DFT results

According to r2SCAN+rVV10, Ga7As5Se2I2 (space group Imm2) has a calculated electronic band gap of 1.08 eV.

At the phonons alone in PBEsol, at 300 K level, B2 cobalt aluminide (space group Pm-3m) shows a 300 K mean free path of conduction electrons of 63.9 nm.

According to an independent-particle absorption spectrum (r2SCAN, shifted to HSE06's gap), delafossite silver aluminate (space group R-3m) (gap: HSE06, wavelength: 532, thickness: 500) has a Vd of 16.3.

At the RPBE+D3 level, rhombohedral Al2GaInO6 (space group R3) shows an excess enthalpy over a mechanical mixture of R3 GaAlO3 and R3 InAlO3 of 2.130 meV atom⁻¹.

At the VASP (PBE+U) level, NiO/NiO/NiO/Ag(100) under 2% tensile strain shows a surface work function of 3.59 eV, an E_order of 54.3 meV and a work of separation (WoS) of 0.481 J/m².

At the PBE level, trigonal Ni2CeBaSi2 (space group P-3m1) shows an atomic volume of 21.4 Å³ per atom.

According to PBE, tetragonal MnPCl8 (space group I-4) has a density of 1.51 g/cm³, a decomposition energy (negative if stable) of 12 meV atom⁻¹ and a cohesion energy of 2.67 eV/atom.

At the G0W0 with spin-orbit coupling level, rhombohedral Sr2AsH (space group R-3m) shows a calculated electronic band gap of 2.23 eV.

At the r2SCAN+D4 level, tetragonal bismuth oxychloride (space group P4/nmm) shows a calculated electronic band gap of 3.01 eV. As measured, BiOCl (P4/nmm) has a band gap of 3.46 eV (experimental value quoted from Springer Materials).

At the PBE level, tetragonal MoTa (space group P4/nmm) (4 + 4 superlattice) shows an atomic volume of 17.0 Å³ per atom.

At the r2SCAN+rVV10 level, tetragonal BiY2O3Br3 (space group P4/nmm) shows an atomic volume of 20.4 Å³ per atom.

According to r2SCAN+D3(BJ)-ATM, an isolated sheet of Y2Te2Se (two layers, parallel, Te over Y) has a binding energy per unit area between the two layers of 0.209 J/m².

According to r²SCAN, rhombohedral SnPbNa2F6 (space group R3) has a shear modulus of elasticity of 8.4 GPa and a modulus of elasticity of 22.5 GPa.

At the PBE0 level, trigonal potassium hexafluorobismuthate (space group P312) shows a calculated lowest direct bandgap of 6.65 eV, a density of 3.55 g/cm³ and a decomposition energy (negative if stable) of 7 meV atom⁻¹.

According to isotropic Eliashberg theory in r2SCAN, cubic AlAg2Li (space group Fm-3m) has a superconducting transition temperature from isotropic Eliashberg theory of 0.0 K.

At the PBEsol level, rock-salt TiC (space group Fm-3m) (+1.2% biaxial strain in the (001) plane) shows an atomic volume of 10.1 Å³ per atom. As measured, unstrained TiC (Fm-3m) has a volume of 10.13 Å³/atom (diffraction).

At the r²SCAN level, tetragonal FeCsF3 (space group P4/mmm) shows a net magnetization of 0.00 μ_B/atom. When FeCsF3 (6H, P63/mmc) is measured, the saturation moment per atom is 0.262 μB.

According to PBEsol+U+V, rhombohedral VCrO3 (space group R32) (element: V) has an average Hubbard interaction ⟨U⟩ by the linear-response (LR) method of 6.02 eV, an average metal–ligand intersite Hubbard V from linear response of 1.09 eV and a fraction of d character at the top of the valence band in PBEsol+U+V of 48 %.

According to r²SCAN, BaCO3 (space group R3m) (+4.5% uniaxial strain along [0001], other dimensions held) has an average nearest-neighbour interatomic distance of 1.587 Å, a smallest first-neighbour distance of oxygen of 1.295 Å and a longest O bond length in the first coordination shell of 1.295 Å.

At the r2SCAN+U level, Li3Ni2F10 (space group P2) (remark: the magnetic order is undecided) shows a maximum on-site magnetic moment of 0.65 μB, a saturation magnetization of 0.07 T, a Fermi-level spin polarization magnitude of 100 % and a lowest energy among non-FM spin configurations, referenced to FM of 0.0 meV per magnetic atom.

At the PET-OMat-S (machine-learned potential) level, orthorhombic TiNb (space group Cmmm) shows a heat of formation of 0.04 eV/atom.

According to r²SCAN, rhombohedral SnNaP (space group R3m) (remark: without LO-TO splitting) has a highest phonon wavenumber at q = 0 (without LO–TO splitting) of 312 cm^-1.

According to r²SCAN, tetragonal NbTi2Sb (space group P42/mmc) has a density of 7.15 g/cm³, a decomposition energy (negative if stable) of 28 meV atom⁻¹, a cohesion energy of 4.98 eV/atom and a DOS at the Fermi level of 0.81 per eV per atom.

According to r²SCAN, tetragonal Sn4IrLi (space group I4/mcm) has a heat of formation of -0.28 eV/atom.

According to PBE, tetragonal TiNaO3 (space group P4mm) has a calculated electronic band gap of 0.00 eV.

According to r2SCAN with spin-orbit coupling, CsHgAs (space group P63/mmc) has a r2SCAN+SOC band gap of 0.09 eV.

According to AM05, SrMg2Sb2 (space group C2/m) has an atomic volume of 30.1 Å³ per atom. In experiments on SrMg2Sb2 (P-3m1), the volume is 29.96 Å³/atom (diffraction).

According to PBE, cubic TaCs2Cl6 (space group Fm-3m) has a density of 3.63 g/cm³, a decomposition energy (negative if stable) of -4 meV atom⁻¹, a cohesion energy of 3.74 eV/atom and a DOS at the Fermi level of 1.07 per eV per atom.

At the LDA level, sinoite (disilicon dinitride oxide) (-1% uniaxial strain along [100]) shows a calculated electronic band gap of 5.03 eV.

According to r²SCAN, monoclinic thallium niobate (space group C2/c) has an atomic volume of 15.1 Å³ per atom.

According to PBEsol against the same mixture, cubic Pt2Cd2O7 (space group Fd-3m) (compare: mixture) has a PBEsol decomposition energy ΔE_decomp (compound minus competing-phase mixture) of -29 meV atom⁻¹.

According to r²SCAN, KNbS2 (space group P63/mmc) has a density of 4.04 g/cm³, a decomposition energy (negative if stable) of -5 meV atom⁻¹ and a cohesion energy of 4.69 eV/atom.